Computed values

r²SCAN+U ΔSCF, scaled to measurement predicts that Ba1 Mg1 O2 (space group P3<sub>1</sub>21) has an estimated energy of the first Ce³⁺ 4f–5d absorption band of 3.53 eV.

r²SCAN+U ΔSCF, scaled to measurement gives hingganite-(Y) (YBeSiO<sub>4</sub>(OH)) an estimated energy of the first Ce³⁺ 4f–5d absorption band of 3.63 eV.

PBEsol ΔSCF, scaled to measurement gives Gd3 N11 Si6 (space group P4bm) an estimated energy of the first Ce³⁺ 4f–5d absorption band of 2.34 eV.

r²SCAN+U ΔSCF, scaled to measurement predicts that Be2 O7 Si1 Y2 (space group P2<sub>1</sub>) has an estimated energy of the first Ce³⁺ 4f–5d absorption band of 3.23 eV.

PBEsol ΔSCF, scaled to measurement gives LaOBr (lanthanum oxybromide) (space group P4/nmm) an estimated energy of the first Ce³⁺ 4f–5d absorption band of 3.57 eV.